{"compound": "ClHSZr", "space_group": "R3m, No. 160", "system": "+1.2% uniaxial deformation along [1-100]", "method": "PET-OMat-S+D3(BJ) (machine-learned potential)", "V/N [Å³ per atom]": 17}
{"compound": "Cu2Ga2STe3", "space_group": "C2, No. 5", "system": "(001)-plane biaxial strain: -1%", "method": "PET-MAD-S 1.6 (machine-learned potential)", "V/N [Å³ per atom]": 25}
{"compound": "AlInNi2O5", "space_group": "P21/m, No. 11", "method": "r²SCAN+U", "V/N [Å³ per atom]": 11}
{"compound": "Ir2Si3Se3", "space_group": "R-3", "method": "r²SCAN+rVV10", "V/N [Å³ per atom]": 19}
{"compound": "orthorhombic CaO3Sn", "method": "B3LYP", "V/N [Å³ per atom]": 13, "expt.": "volume 12.42 Å³/atom (diffraction)"}
{"compound": "LuRb2S4Sc", "space_group": "P2/m, No. 10", "method": "r²SCAN+D3(BJ)-ATM", "V/N [Å³ per atom]": 25}
{"compound": "Ba2O8Ru3", "space_group": "C2/m, No. 12", "method": "r2SCAN", "V/N [Å³ per atom]": 15}
{"compound": "IrMo2Rh", "space_group": "P4/mmm, No. 123", "method": "PET-MAD-S 1.6 (machine-learned potential)", "V/N [Å³ per atom]": 15}
{"compound": "Ba3GaN5W", "space_group": "P21, No. 4", "system": "spin polarization neglected", "method": "r2SCAN", "V/N [Å³ per atom]": 19}
{"compound": "chalcopyrite ZnSnAs2", "space_group": "I-42d", "system": "+1% biaxial strain in the (001) plane", "method": "r2SCAN", "V/N [Å³ per atom]": 26, "expt.": "unstrained ZnSnAs2 (I-42d): volume 25.04 Å³/atom (diffraction)"}
{"compound": "AlGa2Sb3", "space_group": "I-4m2, No. 119", "method": "r²SCAN+rVV10", "V/N [Å³ per atom]": 29}
{"compound": "Sc3Pd2", "space_group": "P4/mmm", "method": "r2SCAN", "V/N [Å³ per atom]": 19}
{"compound": "AlB2P3", "space_group": "P3m1, No. 156", "method": "r2SCAN", "V/N [Å³ per atom]": 14}
{"compound": "Au2Ga2HfLa", "space_group": "P-6m2, No. 187", "method": "PBEsol", "V/N [Å³ per atom]": 20}
{"compound": "Ni2Sb4Sr3", "space_group": "C2/m, No. 12", "method": "r²SCAN+rVV10", "V/N [Å³ per atom]": 27}
{"compound": "Sn0.619Hf0.381O2", "space_group": "P42/mnm", "system": "random alloy", "method": "r2SCAN", "V/N [Å³ per atom]": 12}